r²SCAN gives tetragonal BiPtPd6 (P4/mmm, tetragonal) (remark: metallic, and in good metals electrons carry most of the heat) a B/G ratio of 4.80, a longitudinal wave speed c_L of 4.03 km/s, a shear-wave speed c_s of 1.63 km/s, a mean acoustic wave velocity of 1.84 km/s, a T_D of 218 K and an amorphous limit of the lattice thermal conductivity of 0.64 W m⁻¹ K⁻¹.
r²SCAN predicts that hexagonal In5PtCa3 (P-62m, hexagonal) (remark: metallic, and in good metals electrons carry most of the heat) has a B/G ratio of 1.74, a longitudinal wave speed c_L of 3.75 km/s, a shear-wave speed c_s of 2.14 km/s, a mean acoustic wave velocity of 2.38 km/s, a T_D of 242 K and an amorphous limit of the lattice thermal conductivity of 0.52 W m⁻¹ K⁻¹.
r2SCAN+rVV10 predicts that orthorhombic NbAg3Te2Se2 (Cmm2, orthorhombic) has a B/G ratio of 2.21, a longitudinal wave speed c_L of 2.63 km/s, a shear-wave speed c_s of 1.40 km/s, a mean acoustic wave velocity of 1.56 km/s, a T_D of 149 K and an amorphous limit of the lattice thermal conductivity of 0.31 W m⁻¹ K⁻¹.
r²SCAN predicts that rhombohedral Ag2LaCa2Ge2 (R-3m, rhombohedral) (remark: metallic, and in good metals electrons carry most of the heat) has a B/G ratio of 1.38, a longitudinal wave speed c_L of 4.13 km/s, a shear-wave speed c_s of 2.51 km/s, a mean acoustic wave velocity of 2.77 km/s, a T_D of 284 K and an amorphous limit of the lattice thermal conductivity of 0.60 W m⁻¹ K⁻¹.
r²SCAN predicts that orthorhombic Mo5V6Ge (Immm, orthorhombic) (remark: metallic, and in good metals electrons carry most of the heat) has a B/G ratio of 2.74, a longitudinal wave speed c_L of 6.35 km/s, a shear-wave speed c_s of 3.14 km/s, a mean acoustic wave velocity of 3.53 km/s, a T_D of 434 K and an amorphous limit of the lattice thermal conductivity of 1.2 W m⁻¹ K⁻¹.
r²SCAN gives orthorhombic HfMnMgS4 (Imma, orthorhombic) a B/G ratio of 2.80, a longitudinal wave speed c_L of 4.96 km/s, a shear-wave speed c_s of 2.44 km/s, a mean acoustic wave velocity of 2.74 km/s, a T_D of 294 K and an amorphous limit of the lattice thermal conductivity of 0.71 W m⁻¹ K⁻¹.
r²SCAN predicts that tetragonal BiGa2Rh5Y2 (P4/mbm, tetragonal) (remark: metallic, and in good metals electrons carry most of the heat) has a B/G ratio of 2.40, a longitudinal wave speed c_L of 4.78 km/s, a shear-wave speed c_s of 2.47 km/s, a mean acoustic wave velocity of 2.77 km/s, a T_D of 318 K and an amorphous limit of the lattice thermal conductivity of 0.80 W m⁻¹ K⁻¹.
r²SCAN predicts that rhombohedral ZrCuNS (R-3m, rhombohedral) has a B/G ratio of 2.41, a longitudinal wave speed c_L of 6.24 km/s, a shear-wave speed c_s of 3.22 km/s, a mean acoustic wave velocity of 3.61 km/s, a T_D of 443 K and an amorphous limit of the lattice thermal conductivity of 1.2 W m⁻¹ K⁻¹.
r²SCAN predicts that monoclinic Pt4Ni3W2 (C2/m, monoclinic) (remark: metallic, and in good metals electrons carry most of the heat) has a B/G ratio of 2.42, a longitudinal wave speed c_L of 4.98 km/s, a shear-wave speed c_s of 2.57 km/s, a mean acoustic wave velocity of 2.88 km/s, a T_D of 358 K and an amorphous limit of the lattice thermal conductivity of 0.98 W m⁻¹ K⁻¹.
r²SCAN predicts that tetragonal Rh2Ti3Hf (P4mm, tetragonal) (remark: metallic, and in good metals electrons carry most of the heat) has a B/G ratio of 2.07, a longitudinal wave speed c_L of 5.50 km/s, a shear-wave speed c_s of 2.98 km/s, a mean acoustic wave velocity of 3.32 km/s, a T_D of 392 K and an amorphous limit of the lattice thermal conductivity of 1.0 W m⁻¹ K⁻¹.
r2SCAN+rVV10 predicts that orthorhombic rubidium tetrathiophosphate (Rb3PS4) (Pnma, orthorhombic) has a B/G ratio of 2.20, a longitudinal wave speed c_L of 3.38 km/s, a shear-wave speed c_s of 1.80 km/s, a mean acoustic wave velocity of 2.01 km/s, a T_D of 194 K and an amorphous limit of the lattice thermal conductivity of 0.41 W m⁻¹ K⁻¹.
r2SCAN+U predicts that perovskite potassium trifluorocobaltate(II) (Pm-3m, cubic) has a B/G ratio of 2.08, a longitudinal wave speed c_L of 5.93 km/s, a shear-wave speed c_s of 3.21 km/s, a mean acoustic wave velocity of 3.58 km/s, a T_D of 449 K and an amorphous limit of the lattice thermal conductivity of 1.2 W m⁻¹ K⁻¹. Measurements on KCoF3 (Pm-3m) find a longitudinal speed of sound of 5.786 km/s (perovskite, 298 K, Hill average of measured single-crystal constants, ultrasonic pulse), a transverse speed of sound of 3.108 km/s (cubic perovskite, 298 K, isotropic Hill average of measured single-crystal elastic constants, ultrasonic pulse) and a Debye temperature of 435 K (295 K, from elastic constants, VRH average of room-temperature elastic constants of Rousseau et al.).
r2SCAN+U predicts that monoclinic PdNiY2O6 (P21/c, monoclinic) has a B/G ratio of 2.44, a longitudinal wave speed c_L of 6.70 km/s, a shear-wave speed c_s of 3.44 km/s, a mean acoustic wave velocity of 3.86 km/s, a T_D of 512 K and an amorphous limit of the lattice thermal conductivity of 1.5 W m⁻¹ K⁻¹.
r²SCAN gives tetragonal AuCuPd6 (P4/mmm, tetragonal) (remark: metallic, and in good metals electrons carry most of the heat) a B/G ratio of 3.55, a longitudinal wave speed c_L of 4.38 km/s, a shear-wave speed c_s of 1.98 km/s, a mean acoustic wave velocity of 2.23 km/s, a T_D of 271 K and an amorphous limit of the lattice thermal conductivity of 0.77 W m⁻¹ K⁻¹.
r²SCAN gives cubic GaCu4Sc (F-43m, cubic) (remark: metallic, and in good metals electrons carry most of the heat) a B/G ratio of 2.10, a longitudinal wave speed c_L of 5.39 km/s, a shear-wave speed c_s of 2.91 km/s, a mean acoustic wave velocity of 3.25 km/s, a T_D of 405 K and an amorphous limit of the lattice thermal conductivity of 1.1 W m⁻¹ K⁻¹.
r²SCAN predicts that tetragonal Cu4La3P4O2 (I4/mmm, tetragonal) (remark: metallic, and in good metals electrons carry most of the heat) has a B/G ratio of 1.93, a longitudinal wave speed c_L of 5.10 km/s, a shear-wave speed c_s of 2.82 km/s, a mean acoustic wave velocity of 3.15 km/s, a T_D of 365 K and an amorphous limit of the lattice thermal conductivity of 0.91 W m⁻¹ K⁻¹.
r²SCAN predicts that Y5CuAg4 (P4/mmm) (remark: metallic, and in good metals electrons carry most of the heat) has a B/G ratio of 2.31, a longitudinal wave speed c_L of 4.13 km/s, a shear-wave speed c_s of 2.16 km/s, a mean acoustic wave velocity of 2.42 km/s, a T_D of 253 K and an amorphous limit of the lattice thermal conductivity of 0.58 W m⁻¹ K⁻¹.
r2SCAN+rVV10 gives orthorhombic Ga2Ba5Se8 (Cmce, orthorhombic) a B/G ratio of 1.78, a longitudinal wave speed c_L of 3.46 km/s, a shear-wave speed c_s of 1.96 km/s, a mean acoustic wave velocity of 2.18 km/s, a T_D of 209 K and an amorphous limit of the lattice thermal conductivity of 0.43 W m⁻¹ K⁻¹.
r²SCAN predicts that tetragonal BeCdS2 (I-42d, tetragonal) has a B/G ratio of 2.18, a longitudinal wave speed c_L of 5.52 km/s, a shear-wave speed c_s of 2.95 km/s, a mean acoustic wave velocity of 3.29 km/s, a T_D of 367 K and an amorphous limit of the lattice thermal conductivity of 0.89 W m⁻¹ K⁻¹.
r²SCAN predicts that monoclinic Rb4Ge3B6O17 (Cc, monoclinic) has a B/G ratio of 1.48, a longitudinal wave speed c_L of 4.72 km/s, a shear-wave speed c_s of 2.82 km/s, a mean acoustic wave velocity of 3.12 km/s, a T_D of 390 K and an amorphous limit of the lattice thermal conductivity of 1.0 W m⁻¹ K⁻¹.
r²SCAN gives Rh2TiSi (I4/mmm) (remark: metallic, and in good metals electrons carry most of the heat) a B/G ratio of 3.29, a longitudinal wave speed c_L of 6.22 km/s, a shear-wave speed c_s of 2.89 km/s, a mean acoustic wave velocity of 3.26 km/s, a T_D of 406 K and an amorphous limit of the lattice thermal conductivity of 1.2 W m⁻¹ K⁻¹.
r2SCAN+rVV10 gives hexagonal IrCa6Te2 (P-62m, hexagonal) (remark: metallic, and in good metals electrons carry most of the heat) a B/G ratio of 1.62, a longitudinal wave speed c_L of 4.05 km/s, a shear-wave speed c_s of 2.36 km/s, a mean acoustic wave velocity of 2.61 km/s, a T_D of 252 K and an amorphous limit of the lattice thermal conductivity of 0.51 W m⁻¹ K⁻¹.
r²SCAN predicts that tetragonal Zn2Ni3Fe (P4/mmm, tetragonal) (remark: metallic, and in good metals electrons carry most of the heat) has a B/G ratio of 2.81, a longitudinal wave speed c_L of 5.37 km/s, a shear-wave speed c_s of 2.64 km/s, a mean acoustic wave velocity of 2.96 km/s, a T_D of 391 K and an amorphous limit of the lattice thermal conductivity of 1.2 W m⁻¹ K⁻¹.
r²SCAN predicts that monoclinic BaP2TeO8 (C2/m, monoclinic) has a B/G ratio of 1.87, a longitudinal wave speed c_L of 4.77 km/s, a shear-wave speed c_s of 2.66 km/s, a mean acoustic wave velocity of 2.96 km/s, a T_D of 358 K and an amorphous limit of the lattice thermal conductivity of 0.92 W m⁻¹ K⁻¹.